Computed values

r²SCAN+rVV10 predicts that Va_S (q = 0) in Mg₅Te₄S in I4̄ has a change in total cell magnetization due to one vacancy of 0.00 μB. r²SCAN+U predicts that MgMnTi(PO4)3 in Cc has a hydrostatic pressure coefficient of the energy gap of 0.8 meV/GPa, a theoretical ∂Eg/∂(ln V) of -0.10 eV, a theoretical volume deformation potential of the minimum direct band gap of -0.08 eV, a relative change in magnetic moment per unit volumetric strain, (dM/M)/(dV/V) of 0.15 and a bulk modulus of elasticity of 131 GPa. GGA-PBEsol gives CN in Pnnm (-4.5% biaxial strain in the (010) plane, other dimensions held) a lowest zone-center optical phonon frequency (negative if imaginary) of 376.3 1/cm. r²SCAN predicts that troilite (FeS) has a Vzz at the Fe nucleus of -4.56 ×10²¹ V/m² and an EFG asymmetry parameter η at the Fe site of 0.61. PET-OMAD-S (machine-learned potential) predicts that Si₂CSn in Fmm2 (+3% biaxial strain in the (010) plane) has a ΔE vs. the undeformed cell of 20.82 meV/atom and a ⟨σ∥⟩ (tension positive) of 5.698 GPa. r²SCAN+SOC predicts that HoRh3C in Pm-3m (remark: The undoped crystal's own electrons and holes change the coefficient by 10 μV/K or more up to 10²⁰ per cm³ at 300 K, up to 10²¹ at 600 K and up to 10²¹ at 900 K, and the second set's often at heavier doping and lower temperature too. Those values, of which some even have their sign reversed, hang on the overlap, and on giving electrons and holes the same relaxation time. r2SCAN can close a real gap. In the DFT code and without spin-orbit coupling, HSE06 gives these bands no gap) has an undoped Seebeck coefficient α at 300 K (scattering rate ∝ DOS) of 12 uV/K, an undoped Seebeck coefficient α at 600 K (scattering rate ∝ DOS) of 31 uV/K and an undoped Seebeck coefficient α at 900 K (scattering rate ∝ DOS) of 25 uV/K. r²SCAN predicts that CaNiGa in Pnma has a real part of the relative permittivity at 633 nm of -4.9 and an Im(ε) at 633 nm of 12. r²SCAN+SOC gives conduction electrons in RbTmS₂ in R3̄m a Seebeck coefficient at 900 K and a carrier concentration of 1e+18 cm⁻³ of -673 uV/K, a Seebeck coefficient at 900 K and a carrier concentration of 1e+19 cm⁻³ of -475 uV/K, a Seebeck coefficient at 900 K and a carrier concentration of 1e+20 cm⁻³ of -280 uV/K and a Seebeck coefficient at 900 K and a carrier concentration of 1e+21 cm⁻³ of -113 uV/K. r²SCAN+U+rVV10 gives AgFe₂Br₆Cl₂ in P1̄ an in-plane electron mass of 26 mₑ, an n-type DOS effective mass of 9.7 mₑ, a CB effective density of states at 300 K of 7.6e+20 cm^-3, a gap to the next-higher conduction band in the same spin channel of 1.38 eV, a valence-band hole effective mass of 3.7 mₑ and a hole effective mass parallel to the layers of 2.5 mₑ. GGA-PBEsol predicts that ZrAgGa2 in P4/mmm (+3% biaxial strain in the (001) plane, other dimensions held) (remark: without LO-TO splitting) has a highest Γ-point phonon frequency of 201 1/cm. r²SCAN gives HfPt₃ in Pm3̄m (on the lattice of CrPt3) a compression modulus of 372 GPa. HSE06 gives the MgSiAs₂(110) (I4̄2d)/AgAlS₂(110) (I4̄2d) interface, coincidence cell 2 (remark: this method missed its lab check) a VBO (MgSiAs₂ − AgAlS₂) of 1.32 eV and a CBO (MgSiAs₂ − AgAlS₂) of -0.12 eV. r²SCAN gives RuPtBe₂ in Fm3̄m a rigidity modulus of 115 GPa and an E of 298 GPa. r²SCAN+rVV10 gives InS in P6₃/mmc (at 600 K) a lattice thermal conductivity κL in the a direction of 6.5 W/mK, a LTC along the b-axis of 6.5 W/mK and a κL along c of 1.0 W/mK. r²SCAN+U gives CaFe₃(CO₃)₄ in R3 a Weiss temperature θW of -12 K. HISS gives Ni₃In in Pm3̄m a theoretical band gap of 0.00 eV. In the lab, Ni3In (P63/mmc) shows a band gap of 0 eV (a metal, no gap).